Computed values

| crystal | symmetry | case | measured | functional | remark | result |
|---|---|---|---|---|---|---|
| Cs3Hg2CdF9 | P-3m1 | - | - | DFT-r2SCAN | - | first-order pressure coefficient of the electronic gap 10.4 meV/GPa; theoretical band gap volume deformation potential -0.64 eV; theoretical dE_g^dir/d ln V -1.13 eV; bulk modulus (K) 61.9 GPa |
| amorphous Si0.4Al0.31Hf0.29OxNy (N/(N+O) = 0.5) | - | - | - | r2SCAN+rVV10 | a learned potential made the glass | harmonic specific heat at 500 K 0.546 J g⁻¹ K⁻¹; harmonic specific heat at 600 K 0.576 J g⁻¹ K⁻¹ |
| UAs2 | P4/nmm | (100) surface, ending in UAs2 over UAs2 | - | DFT-r2SCAN | - | surface energy γ 1.31 J/m2 |
| FeTe2O5Br | P21/c | - | - | PBE+U | - | longitudinal velocity of sound 3.12 km s⁻¹; speed of sound (shear) 1.72 km s⁻¹; T_Debye 210 K |
| ZrSe2S | P21/m | holes | - | r2SCAN + spin-orbit coupling | The undoped crystal's own electrons and holes change the coefficient by 10 μV/K or more up to 10¹⁸ per cm³ at 600 K and up to 10¹⁹ at 900 K, and the second set's often at heavier doping and lower temperature too. Those values, of which some even have their sign reversed, hang on the gap, and on giving electrons and holes the same relaxation time. r2SCAN usually makes a gap too narrow. HSE06 gives these bands a gap of 1.25 eV | peak τ-scaled power factor σS²/τ at room temperature 14 ×10¹⁰ W/(m K² s); peak τ-scaled power factor σS²/τ at 600 K 36 ×10¹⁰ W/(m K² s); peak τ-scaled power factor σS²/τ at 900 K 55 ×10¹⁰ W/(m K² s) |
| BiMnIn2S6 | P-1 | - | - | r2SCAN shifted to the HSE06 gap | - | theoretical E_onset − E_g 0.27 eV; direct absorption edge (α = 10 μm⁻¹) 2.36 eV; optical absorption coefficient for vertical transitions at a wavelength of 589 nm 7.6 per μm; ideal solar cell efficiency η (thickness L = 0.5 μm, direct absorption) 20.4 % |
| alpha-TiPt | - | - | a = 4.592, b = 2.761, c = 4.838 Å (powder, on the paper's own axes) | PBE0 | - | cell length a 4.587 Å; lattice constant b 2.759 Å; unit cell dimension c 4.853 Å |
| Y2RuAuGa4 | Amm2 | - | - | DFT-r2SCAN | - | interband contribution to ε_2 at 3 eV 15; interband contribution to ε_2 at 5 eV 9.3 |